[DFT-HSE06] delafossite YCuO2 (R-3m, no. 166), biaxial ε∥ = +3%, (0001) plane: average volume per atom = 16.0 Å^3/atom
[DFT-r2SCAN] Cs1 H5 O8 P2 (P21/c, no. 14): average volume per atom = 12.5 Å^3/atom [expt.: Cs1 H5 O8 P2 (P-1): volume 12.22 Å³/atom (diffraction)]
[DFT-r2SCAN] Ca1 Ni2 Sn1 (P63/mmc, no. 194): average volume per atom = 19.7 Å^3/atom
[r2SCAN+rVV10] AgHg2AlS4 (I-42m): average volume per atom = 23.2 Å^3/atom